According to r2SCAN+U, alpha′-NaV2O5 (remark: has imaginary modes; without LO-TO splitting) has a highest Γ-point phonon frequency of 1008 1/cm. Experiment gives NaV2O5 (Pmmn) a highest zone-centre phonon of 969 cm⁻¹ (Raman scattering).
At the r2SCAN+SOC level, valence-band holes in Cu3AsO4 (space group P-43m) (remark: The undoped crystal's own electrons and holes change the coefficient by 10 μV/K or more up to 10²¹ per cm³ at 300 K, up to 10²¹ at 600 K and up to 10²¹ at 900 K, and the second set's often at heavier doping and lower temperature too. Those values, of which some even have their sign reversed, hang on the overlap, and on giving electrons and holes the same relaxation time. r2SCAN can close a real gap. HSE06 gives these bands a gap of 0.36 eV) shows a peak relaxation-time-normalized power factor at 300 K of 0.90 ×10¹⁰ W/(m K² s) and a peak relaxation-time-normalized power factor at 600 K of 0.011 ×10¹⁰ W/(m K² s).
According to r2SCAN meta-GGA, CeNiSn (space group P6_3/mmc) has a plasma frequency of 2.75 eV, a r.m.s. Fermi speed of 2.58 ×10⁵ m/s, a figure of merit ρ_0λ of 18.3 ×10⁻¹⁶ Ω m², a ħω_p,min of 2.14 eV, a plasma frequency along the direction where it is highest of 3.66 eV and a ρλ product along the best axis of 9.73 ×10⁻¹⁶ Ω m².
At the r2SCAN+rVV10 level, Tl2Ce2MnS6 (space group C2/m) shows a μ_Ce of 0.16 μ_B and a μ_Mn of 4.29 μ_B.
According to r2SCAN meta-GGA, the (110) surface of Mg6Ge2Si (space group Immm) (ending in 3 Mg over Ge2Si, from the bulk band edges) has a surface electron affinity χ of 2.79 eV.
According to HSE06+SOC, the GaAs/AlGaAs (Al fraction 0.8125) interface on a (110) GaAs substrate has a conduction band discontinuity ΔE_c (positive if higher in Al0.8125Ga0.1875As) of 0.188 eV, a valence band discontinuity ΔE_v (positive if higher in GaAs) of 0.468 eV, a calculated band gap E_g of GaAs of 1.304 eV and a calculated band gap E_g of Al0.8125Ga0.1875As of 1.961 eV.
According to r2SCAN meta-GGA, a neutral vacant Ag site (site 5 of 7) in AuAg14Bi (space group Amm2) (32-site supercell) has an average outward displacement of the defect's nearest neighbors of -0.029 Å and a maximum host-atom displacement Δr_max of 0.069 Å.
According to G0W0+BSE, C6H2B2Cl2Se4 (space group P-1) (under 2 GPa pressure) has a ground-state direct-exciton binding energy of 0.779 eV, an E_opt (first bright exciton) of 3.849 eV and a refractive index at λ = 589 nm from the Bethe–Salpeter equation of 2.086.
At the r2SCAN meta-GGA level, MgIr3P2 (space group C2/m) shows an E_form of -0.56 eV atom⁻¹.
According to HSE06 hybrid DFT, an Ag-on-Pd substitution in Sc3Pd2Al3Si (space group P31m) (on 1 of 12 sublattice sites) has a D(E) averaged from about 0.4 eV below to about 0.4 eV above E_F of 0.343 states/eV per atom.
At the r2SCAN meta-GGA level, a neutral vacant Ru site in YRu2 (space group P6_3/mmc) (Wyck. 6h, x/a = 0.83, y/b = 0.66, z/c = 0.25, Ru-rich chemical potentials) shows a formation energy E_f of 1.72 eV.
At the r2SCAN+U level, BaCoCm2O5 (space group Immm) shows a ΔE_hull of 0.0 meV/atom, a ρ_calc of 9.66 g/cm³, a M_tot of 0.00 μB per formula unit and a ΔE_f with SOC of -2.940 eV atom⁻¹.
According to HSE06 hybrid DFT, a Sn-on-As substitution in Sr3Si2As4 (space group C2/c) (frac. coords [0.25, 0.2, 0.28], Wyckoff symbol 8f) has a (+1/0) charge transition level above the VBM of 0.24 eV, a (+1/0) charge transition level below the CBM of 1.25 eV, a (0/−1) charge transition level above the VBM of 0.92 eV and a (0/−1) charge transition level below the CBM of 0.58 eV.
According to r2SCAN meta-GGA, Gd2OS2 (space group P2_1/c) has a √⟨u²⟩ per Cartesian component for Gd at 0 K of 0.033 Å, a √⟨u²⟩ per Cartesian component for O at 0 K of 0.055 Å and a √⟨u²⟩ per Cartesian component for S at 0 K of 0.051 Å.
According to r2SCAN meta-GGA, Cu2Ag5 (space group I4/mmm) has a σ_abs/V for a small spherical nanoparticle in water at λ = 400–700 nm of 40 μm²/μm³ and a σ_abs/V for a small spherical nanoparticle in water at λ = 700–1350 nm of 0.60 μm²/μm³.
At the DFT (PBEsol) level, Cu2ZnIn2Se5 (space group Cm) shows an E_form of -0.45 eV atom⁻¹.
At the SCAN level, Na2ZnGe2S6 (space group Cc) shows a volume of 23.0 Å^3/atom. In experiments on Na2ZnGe2S6 (Cc), the volume is 22.68 Å³/atom (293 K, diffraction).
According to r2SCAN meta-GGA, B5P2AsBi2 (space group C2) (under 5 GPa pressure) (remark: without LO-TO splitting) has a highest Γ-point phonon frequency of 766 1/cm.
At the r2SCAN+U level, MgIn2CrF6 (space group I4/mmm) shows a spin splitting between the valence band edges of 1.51 eV and an absolute difference between majority- and minority-spin CBM energies of 0.45 eV.
According to DFT (PBEsol), Nb2Ni3 (space group I4/mmm) has an E_form of -0.15 eV atom⁻¹.
At the r2SCAN+D3(BJ)-ATM level, Sc3TiSn2N2 (space group P3m1) (+1.6% isotropic strain within the (0001) plane) shows a D(E) averaged from about 0.2 eV below to about 0.2 eV above E_F of 0.403 states/eV per atom, an energy difference ΔE with respect to the unstrained lattice of 7.244 meV/atom and an average in-plane stress (tensile positive) of 4.338 GPa.
At the vdW-DF2 level, Fe3Al2Si4 (space group Cmcm) shows an E_form of -0.15 eV atom⁻¹.
According to r2SCAN+SOC, valence-band holes in TlVO2(SO4)·3H2O (space group P2_1) (remark: The holes are so heavy that they may hop rather than move in bands, which the calculation assumes) has a S (600 K, doping 1e+18 cm⁻³) of 787 uV/K, a S (600 K, doping 1e+19 cm⁻³) of 588 uV/K, a S (600 K, doping 1e+20 cm⁻³) of 389 uV/K and a S (600 K, doping 1e+21 cm⁻³) of 187 uV/K.
At the DFT (PBEsol) level, Nd3Th4N7 (space group R3) shows an E_form of -1.62 eV atom⁻¹.
According to r2SCAN+rVV10, MgCdZn2Se4 (space group I-42m) has a Zn–Se nearest-neighbor distance of 2.46 Å, a Mg–Se nearest-neighbor distance of 2.55 Å and a Cd–Se nearest-neighbor distance of 2.63 Å.
According to r2SCAN, from the Fermi surface, PtZn4 (space group Im-3m) has an average plasma frequency of 1.22 eV.
At the PET-MAD-S 1.6 (machine-learned potential) level, KTlZn2F6 (space group Fm-3m) shows a volume of 13.6 Å^3/atom.
According to r2SCAN shifted to the HSE06 gap, KLiSiAs2 (space group C2/m) has a static refractive index n(0) of 2.78, an electronic contribution to the dielectric constant of 7.73, a refractive index at 589 nm of 2.98, a Δn (long-wavelength limit) of 0.443, a birefringence at a wavelength of 589 nm of 0.345 and a direct-transition absorption onset at α = 1 × 10⁴ cm⁻¹ of 0.87 eV.
According to r2SCAN+rVV10, C10H6Cl2O2 (space group P212121) has a ΔE_hull of 251 meV/atom, a cohesive energy of 5.20 eV atom⁻¹ and a ρ_calc of 1.79 g/cm³.
According to DFT (PBEsol), ZnSiAsP (space group I212121) (1 + 1 superlattice) has a harmonic mean of the directional hole effective masses of 0.226 m_e.
At the r2SCAN meta-GGA level, LaMgON (space group Pca2_1) shows an electron polaron coupling constant α of 2.60, an E_b (electron polaron) of 166 meV, a hole polaron coupling constant (Froehlich alpha) of 2.39, a binding energy E_pol of a hole polaron of 151 meV and a mean polar LO phonon energy of 60 meV.
At the PBEsol+DMFT level, Sc4CoZnAlGa (space group R3m) (superlattice period 1 + 1) shows a maximum long-time d-shell magnetic moment in the paramagnetic phase of 0.612 μ_B, a largest instantaneous d-electron local moment of 1.560 μ_B and a QP mass enhancement of 1.487.